1. In(NO3)2F (C2/m): r2SCAN+rVV10 density 3.03 g/cm³, cohesive energy 3.85 eV/atom
2. LaPd2Ge2 (No. 139): DFT-PBEsol (remark: without LO-TO splitting) highest zone-center phonon 229 cm⁻¹
3. BeZnS2 (No. 115), -3.6% uniaxial strain along [001]: DFT-PBEsol elastic constant C13 75.13 GPa, elastic constant C33 126.2 GPa, elastic constant C44 62.13 GPa, energy relative to the unstrained cell 5.844 meV/atom, uniaxial stress, positive in tension -2.883 GPa, Poisson's ratio (Hill average) 0.285
4. YAu2Si2 (No. 139): DFT-r2SCAN density 9.74 g/cm³, energy above competing phases 7 meV/atom, cohesive energy 4.66 eV/atom, states at Fermi level 0.23 per eV per atom
5. Rb2CaH4 (I4/mmm): G0W0 with the Bethe-Salpeter equation (from r2SCAN) calculated optical gap by G0W0 and the Bethe-Salpeter equation 5.10 eV, energy of the lowest direct exciton by G0W0 and the Bethe-Salpeter equation 5.10 eV, calculated binding energy of the exciton that the optical gap counts 1.05 eV
6. SnSiO4 (No. 65): DFT-r2SCAN volume 9.9 Å³ per atom
7. AlBP2 (No. 160), -1% uniaxial strain along [11-20]: DFT-r2SCAN calculated smallest direct gap 1.745 eV
8. HfSiAs (No. 129): DFT-r2SCAN formation energy -0.75 eV per atom
9. Ni10Cu3Al7 (No. 166): DFT-PBE magnetic moment 0.00 μB per atom
10. HfZrCl8 (No. 3): DFT (LDA) (remark: doubtful: it includes the strain energy of another functional's geometry) formation energy -2.02 eV per atom
11. CuWAl6 (No. 123): DFT-r2SCAN lowest optical phonon at the zone centre (negative if imaginary) 52.42 cm⁻¹
12. PtSn4 (No. 68), (001)-oriented surface, 9.8 Å film: PW91 work function 4.34 eV; vs lab value: PtSn4 (orthorhombic PtSn4, Ccce): work function = 4.7 eV (film, (010) face, photoemission secondary electron cut-off)
13. BaMnO2 (No. 14): r2SCAN+U formation energy -2.44 eV per atom
14. WOBr3 (P42/mnm): r2SCAN+rVV10 volume 24.6 Å³ per atom
15. SrCaAuSb (No. 216): DFT-r2SCAN formation energy -1.03 eV per atom
16. MgBeSe2 (No. 156): DFT-HSE06 calculated smallest direct gap 3.683 eV
17. KSnP (No. 186): DFT (LDA) bulk modulus 35 GPa
18. MgHg2 (No. 139): DFT-r2SCAN width of the hyperbolic range of photon energy 0.00 eV, chroma C* 2, lightness L* 90, redness a* 0.00, yellowness b* -2, least plasma energy over polarisations 5.84 eV
19. H4FeMnO4 (No. 10): rVV10 (remark: not the ground state) largest spin moment on one atom 4.181 μB
20. LaVBN (No. 129): DFT-PBEsol magnetic moment 0.10 μB per atom
21. Ca8Sc2Pd30Ge5 (No. 166): DFT-r2SCAN density 8.24 g/cm³, energy above competing phases 30 meV/atom, cohesive energy 4.42 eV/atom, states at Fermi level 0.23 per eV per atom
22. BeCu (No. 166): DFT (LDA) volume 9.1 Å³ per atom; vs lab value: BeCu (Pm-3m): volume = 9.82 Å³/atom (diffraction)
23. ScTe5 (No. 63): r2SCAN+rVV10 exfoliation energy 17.2 meV/Å²
24. Li2MgBr4 (No. 121): DFT-HSE06 calculated least direct gap 5.80 eV
25. K6Ni5F24 (No. 166): r2SCAN+U formation energy -2.21 eV per atom
26. Y2Zr3Al3 (No. 38), +2% biaxial strain in the (010) plane: MACE-MPA-0 (machine-learned potential) (remark: doubtful: it relaxed to a cell whose proportions differ from the given one's by over 8%) volume 22.4 Å³ per atom
27. KLi2PS4 (No. 121): DFT-HSE06 formation energy -1.08 eV per atom
28. cubic niobium stannide: DFT-PBEsol volume 18.1 Å³ per atom; vs lab value: volume = 18.64 Å³/atom (diffraction)
29. Cs3CaSnCl7 (No. 107): r2SCAN+rVV10 magnetic moment 0.00 μB per atom
30. SbBN2 (P-4m2): SCAN volume 10.4 Å³ per atom
31. TlSe-type InGaTe2 (I4/mcm): DFT-r2SCAN magnetic moment 0.00 μB per atom
32. Ruddlesden-Popper Ba2ZrO4 (No. 139): DFT (LDA) volume 16.2 Å³ per atom; vs lab value: volume = 17.16 Å³/atom (diffraction)